Computed values

At the r2SCAN+U level, trigonal UMgRbCl6 (No. 163) shows a mean Bader charge on rubidium atoms of 0.90 e, a mean Bader charge on magnesium atoms of 1.75 e, a mean Bader charge on uranium atoms of 2.14 e and a mean Bader charge on chlorine atoms of -0.80 e.
According to rev-vdW-DF2, GaAlNBi (Pmn21) (+2.4% biaxial strain in the (010) plane) has a calculated electronic band gap of 0.0 eV.
According to DFT (r2SCAN), HfCrMn (Pm) has a Drude plasma energy ħΩ_p of 2.33 eV, a √⟨v_F²⟩ of 2.29 ×10⁵ m/s, a ρλ of 21.7 ×10⁻¹⁶ Ω m², an ω_p,min of 1.76 eV, a maximum plasma energy ħω_p of 3.08 eV and a ρλ along the most favorable axis of 12.7 ×10⁻¹⁶ Ω m².
According to WC, cubic InPtTi6 (No. 200) has a density of states within about 0.2 eV of the Fermi energy of 1.232 states/eV per atom.
According to DFT (r2SCAN), monoclinic ordered Na0.5Li0.5NO3 (No. 15) has a calculated electronic band gap of 3.5 eV.
At the hybrid DFT (HSE06) level, orthorhombic Cr2BaO5 (No. 59) shows a calculated electronic band gap of 2.8 eV.
At the hybrid DFT (HSE06) level, the (10-10) surface plane of trigonal TiTl2F6 (No. 164) (Tl termination above F, from the bulk band edges) shows a surface ionisation energy of 7.6 eV.
According to DFT (r2SCAN), CuGeO3 (P21/c) (at 600 K) has an a-axis lattice thermal conductivity of a single 100 nm grain of 4.0 W/m-K, a lattice contribution to the thermal conductivity along b within one grain of size 100 nm of 4.4 W/m-K and an intragranular κ_lat along the c axis (grain size 100 nm) of 5.2 W/m-K.
According to HSE06+SOC, Hg0.25Mg0.75S0.0625Se0.9375/In0.5Al0.4375Ga0.0625P0.8125Sb0.1875 on Zn0.1875Mg0.8125Se(110) (remark: this method failed a lab check: barrier for electrons) has a conduction band step from Hg0.25Mg0.75S0.0625Se0.9375 to In0.5Al0.4375Ga0.0625P0.8125Sb0.1875 of 0.419 eV.
According to DFT (r2SCAN), trigonal MnAgSe2 (No. 156) has a magnetic moment per atom of 1.0 μ_B/atom.
According to hybrid DFT (HSE06), In2(CN2)3 (R-3c) has a calculated smallest direct band-gap energy E_g,dir of 3.37 eV and a calculated fundamental gap including spin–orbit effects of 3.37 eV.
According to DFT (r2SCAN), FrTl2In (P21/m) has a CIELAB lightness L* of 82, an a* of -1, a b* of 0.00 and a chroma C* of 1.
At the r2SCAN+U level, tetragonal NiEuSrO2Br2 (No. 107) shows a calculated smallest direct band-gap energy E_g,dir of 0.13 eV.
According to DFT (r2SCAN), orthorhombic SnPdNb6 (No. 65) has a ρλ along the worst axis of 17.1 ×10⁻¹⁶ Ω m².
According to r2SCAN with HSE06 band edges, a native gallium interstitial in α-GaAgO2 (No. 166) (remark: further charges may be stable) has a ZPL (e⁻ capture at q = +2) of 1.15 eV, a lattice reorganization energy λ (e⁻ capture, initial q = +2) of 0.32 eV, an average phonon energy ⟨ħω⟩ for electron trapping at a defect of charge +2 of 54 meV, a lower-bound Huang-Rhys factor for capture of an electron by the defect with charge +2 of 5.9, a classical barrier height E_b for radiationless electron capture at defect charge +2 of 0.55 eV and an emission peak energy for radiative electron capture in charge state +2 of 0.83 eV.
At the DFT (r2SCAN) level, orthorhombic Rh3FeZr8 (No. 21) shows an iron electric field gradient (V_zz) of 1.11 ×10²¹ V/m² and a η of the EFG at Fe of 0.74.
According to DFT (r2SCAN), Ta2PdPt9 (P4/mmm) has a DOS at the Fermi level of 0.58 per eV per atom.
At the DFT (r2SCAN) level, tetragonal AlCo4Pt4 (No. 139) shows a polycrystalline P-wave velocity of 4.784 km s⁻¹, a speed of sound (shear waves, polycrystal) of 2.512 km s⁻¹ and a θ_D from elastic constants of 352.5 K.
As measured, Si0.5Ge0.5 (diamond-type random alloy, Fd-3m) has a highest zone-centre phonon of 490 cm⁻¹ (film, 300 K, Raman scattering). According to DFT (r2SCAN), zinc-blende Si0.5Ge0.5 (uniaxial strain ε = +1.5% along [110]) (remark: without LO-TO splitting) has a highest optical phonon frequency at Γ of 414 cm⁻¹.
At the r2SCAN+rVV10 level, trigonal Mo2WTe2Se2S2 (No. 156) shows a tungsten electric field gradient (V_zz) of -20.0 ×10²¹ V/m² and a η of the EFG at W of 0.00.
According to r2SCAN+rVV10, orthorhombic C7H5CuN3O2 (No. 62) has a minimum C–H interatomic distance of 1.08 Å, a nearest-neighbour N–N distance of 1.14 Å, a minimum C–O interatomic distance of 1.26 Å, a nearest-neighbour C–C distance of 1.39 Å and a minimum Cu–O interatomic distance of 1.92 Å.
Experiment gives unstrained Fe0.6Ni0.4 (alloy, Fm-3m) an ordered moment of 2.44 μB (polycrystal, for Fe, 298 K, disordered, neutron scattering). According to mBEEF, trigonal Ni2Fe3 (No. 164) (in the unit cell of Al3Ni2) has a density of states within about 0.2 eV of the Fermi energy of 0.692 states/eV per atom, a spin polarisation in the vicinity of the Fermi level of -62.02 % and a largest atomic spin magnetic moment of 3.155 Bohr magnetons.
At the DFT (r2SCAN) level, tetragonal ZnLa2Ca (No. 123) (ε_biax = +0.8% in the (100) plane) shows a lowest ω_opt(Γ) (< 0 if imaginary) of 66.06 cm⁻¹.
According to PET-OMat-S (machine-learned potential), niobium-site selenium in ilmenite NbLiO3 (substitution level 1/8) has a ΔE_sub of 7.4 eV.
At the r2SCAN+rVV10 with HSE06 band edges level, tin-site antimony in tetragonal SnCdCuAgSe4 (No. 82) shows a zero-phonon line (ZPL) for hole capture at q = 0 of 0.45 eV, a relaxation energy for hole capture in charge state 0 of 0.13 eV, an average vibrational quantum for hole capture by a center of charge 0 of 18 meV, a HR factor S, lower limit (h⁺ capture, charge state 0) of 7.4, a classical barrier ΔE_b for non-radiative hole capture in the 0 charge state of 0.19 eV and a peak emission energy E_em for hole capture at charge 0 (if radiative) of 0.32 eV.
At the r2SCAN+rVV10 level, orthorhombic Bi2Na (No. 65) shows an enthalpy of formation of -0.2 eV per atom.
At the DFT (r2SCAN) level, orthorhombic Al5IrNiSr (No. 44) shows a Re ε_r at 633 nm wavelength of -5.1 and an imaginary part of the dielectric constant at a wavelength of 633 nm of 14.
At the DFT (r2SCAN) level, rhombohedral Rb2NbI6O18 (No. 148) shows a ΔE_hull of 22 meV per atom, an energy of cohesion of 3.30 eV per atom, a mass per unit volume of 4.88 g/cm3 and a formation energy E_f calculated with spin–orbit coupling (SOC) of -0.820 eV per atom.
According to r2SCAN+rVV10 with HSE06 band edges, CaCd2Sb2(0001) contacted by copper(100), lattice match 3 (remark: this method failed a lab check: a barrier's change between two metals on one substrate) has an n-type Schottky barrier height of 0.445 eV and a p-type Schottky barrier height of 0.135 eV.
At the DFT (r2SCAN) level, monoclinic SnAlHf2 (No. 11) shows a D(E_F) with spin-orbit interaction of 0.45 per eV per atom.
According to DFT (r2SCAN), orthorhombic GaCo2Er6 (No. 71) has an erbium 5d density of states at the Fermi energy per eV per erbium atom of 0.61, a cobalt 3d density of states at the Fermi energy per eV per cobalt atom of 0.68, a gallium 4s density of states at the Fermi energy per eV per gallium atom of 0.027 and a gallium 4p density of states at the Fermi energy per eV per gallium atom of 0.30.
According to r2SCAN and HSE06, triclinic Gd3La5O12 (No. 1) (remark: signs depend on the cell's orientation) has a piezo coefficient d21 of 0.0 pC/N, a piezo coefficient d22 of -0.2 pC/N, a piezo coefficient d23 of -0.1 pC/N, a piezo coefficient d24 of -0.3 pC/N, a piezo coefficient d25 of -0.3 pC/N and a piezo coefficient d26 of -0.4 pC/N.